## Au3Hf2 in P4/nmm, (001) facet, 14.9 Å thin film
DFT (r2SCAN) results
DOS within ~0.2 eV of E_F: 1.046 states/eV per atom

## TiY2LaO in P4/mmm, lattice fixed to that of LaY2ZrO
DFT (r2SCAN) results
DOS within ~0.2 eV of E_F: 0.981 states/eV per atom
spin polarisation of the electronic states near the Fermi level: -13.46 %
max. atomic spin moment m_s: 1.672 μ_B

## La3AlO in Pm-3m, +1.12% shear strain between [110] and [001]
HISS results
DOS within ~0.2 eV of E_F: 0.464 states/eV per atom
total energy per atom referenced to zero strain: 0.377 meV/atom
shear stress: 0.442 GPa

## manganese aluminium boride MAB phase in Cmmm, (100) biaxial strain, ε = +1.2%
HISS results
DOS within ~0.2 eV of E_F: 0.195 states/eV per atom
spin polarisation of the electronic states near the Fermi level: -40.88 %
max. atomic spin moment m_s: 1.141 μ_B
experimental value: unstrained Mn2AlB2 (Cmmm): ordered moment = 0.71 μB (for Mn, 1.6 K, neutron powder diffraction)

## InAg2Hf in P2/m
DFT-PBEsol results
DOS within ~0.2 eV of E_F: 0.453 states/eV per atom
average Fermi velocity: 5.449 10⁵ m/s
G_VRH: 27.43 GPa
E_Hill: 75.10 GPa
direction-averaged ω_p: 5.014 eV
(ρλ)_avg over directions: 13.04 10⁻¹⁶ Ω m²

## Cu2TaMg in P4/mmm, lattice fixed to that of MgTaRu2
WC results
DOS within ~0.2 eV of E_F: 0.554 states/eV per atom
average Fermi velocity: 4.536 10⁵ m/s

## BiTi in Pm-3m
DFT (LDA) results
DOS within ~0.2 eV of E_F: 1.438 states/eV per atom
average Fermi velocity: 3.077 10⁵ m/s

## Cu6PtGe in P-6m2
vdW-DF3-opt1 results
DOS within ~0.2 eV of E_F: 0.292 states/eV per atom

## Ga3Mo in Pm-3m
DFT (r2SCAN) results
DOS within ~0.2 eV of E_F: 0.539 states/eV per atom
average Fermi velocity: 6.093 10⁵ m/s
spin polarisation of the electronic states near the Fermi level: 8.41 %
max. atomic spin moment m_s: 1.377 μ_B

## Al3Np in Pm-3m, under uniaxial strain of +3% in the [110] direction
DFT (r2SCAN) results
remark: not the ground state
DOS within ~0.2 eV of E_F: 0.521 states/eV per atom
average Fermi velocity: 5.036 10⁵ m/s
spin polarisation of the electronic states near the Fermi level: 13.67 %
max. atomic spin moment m_s: 3.661 μ_B
total energy per atom referenced to zero strain: -35.98 meV/atom
uniaxial tensile stress (negative in compression): 2.392 GPa
experimental value: Al3Np (Pm-3m): ordered moment = 1.3 μB (for Np, roughly, at a low temperature, by neutron diffraction and Mössbauer spectroscopy, on a polycrystal)

## VW3C4 in P-6m2
WC results
DOS within ~0.2 eV of E_F: 0.394 states/eV per atom

## Zr3Zn in Pmm2
hybrid DFT (HSE06) results
remark: doubtful: the average over energy may be far from the value at the Fermi level itself, and can even change the other way
DOS within ~0.2 eV of E_F: 0.750 states/eV per atom

## CsCl-type InLa
hybrid DFT (HSE06) results
DOS within ~0.2 eV of E_F: 0.354 states/eV per atom
average Fermi velocity: 4.543 10⁵ m/s

## IrCoLuGe2 in I-4m2
vdW-DF2 results
DOS within ~0.2 eV of E_F: 0.630 states/eV per atom

## In2Pd4LaMg in R-3m, (11-20) facet, 6.8 Å thin film
DFT (r2SCAN) results
remark: doubtful
DOS within ~0.2 eV of E_F: 0.516 states/eV per atom

## Pd2B in C2/m, on the lattice of Ni2B
hybrid DFT (HSE06) results
DOS within ~0.2 eV of E_F: 0.187 states/eV per atom

## Ta7In in Cmmm, at 6 GPa
DFT (r2SCAN) results
DOS within ~0.2 eV of E_F: 0.734 states/eV per atom

## SrScAl2 in Amm2
DFT (LDA) results
DOS within ~0.2 eV of E_F: 0.694 states/eV per atom
average Fermi velocity: 2.913 10⁵ m/s

## Zr2STe3 in Pm, on the lattice of Ti2STe3
r2SCAN+rVV10 results
DOS within ~0.2 eV of E_F: 0.270 states/eV per atom

## Al2PdAg in Fm-3m
DFT (LDA) results
DOS within ~0.2 eV of E_F: 0.199 states/eV per atom

## CdCuZn2Se4 in I-42m, on the lattice of MgCuZn2Se4
hybrid DFT (HSE06) results
DOS within ~0.2 eV of E_F: 0.455 states/eV per atom

## Hf2V2CN2 in Imm2
hybrid DFT (HSE06) results
DOS within ~0.2 eV of E_F: 0.269 states/eV per atom

## Hg3Ta in P-6m2
DFT-PBEsol results
DOS within ~0.2 eV of E_F: 0.558 states/eV per atom
average Fermi velocity: 4.528 10⁵ m/s
G_VRH: 31.90 GPa
E_Hill: 87.40 GPa
elastic constant C11: 156.0 GPa
elastic constant C12: 100.1 GPa

## MgRuGa in Amm2
DFT (LDA) results
DOS within ~0.2 eV of E_F: 0.382 states/eV per atom

## FeCo2PdN in P4/mmm, +1.12% shear strain between [110] and [001]
hybrid DFT (HSE06) results
DOS within ~0.2 eV of E_F: 0.241 states/eV per atom
spin polarisation of the electronic states near the Fermi level: -70.13 %
max. atomic spin moment m_s: 3.296 μ_B
total energy per atom referenced to zero strain: 0.330 meV/atom
shear stress: 0.780 GPa

## Pd8Ir in I4/mmm, lattice fixed to that of IrFe8
hybrid DFT (HSE06) results
remark: doubtful: it relaxed to a cell whose proportions differ from the given one's by over 8%
DOS within ~0.2 eV of E_F: 0.991 states/eV per atom

## Nb2ZrTe6 in C2/m
HLE17 results
DOS within ~0.2 eV of E_F: 0.613 states/eV per atom

## AlAg8 in I4/mmm
hybrid DFT (HSE06) results
remark: doubtful
DOS within ~0.2 eV of E_F: 0.250 states/eV per atom

## phi-In2Ag in I4/mcm, at p = 2 GPa
DFT-PBEsol results
DOS within ~0.2 eV of E_F: 0.383 states/eV per atom

## Bi2RhMg6 in P-62m, (10-10) facet, 21.1 Å thin film
HSE03 results
DOS within ~0.2 eV of E_F: 0.197 states/eV per atom

## AlPd5 in P4/mmm
DFT-PBEsol results
DOS within ~0.2 eV of E_F: 1.170 states/eV per atom
direction-averaged ω_p: 5.398 eV
Drude plasma frequency for light polarized in the basal plane: 5.679 eV
Drude plasma energy ħω_p along the c axis: 4.789 eV
(ρλ)_avg over directions: 7.761 10⁻¹⁶ Ω m²
product of resistivity and electron mean free path in the ab plane: 6.748 10⁻¹⁶ Ω m²

## palladium ditelluride in P-3m1, under uniaxial strain of -0.75% in the [0001] direction
LDA (VWN) results
DOS within ~0.2 eV of E_F: 0.489 states/eV per atom
average Fermi velocity: 6.360 10⁵ m/s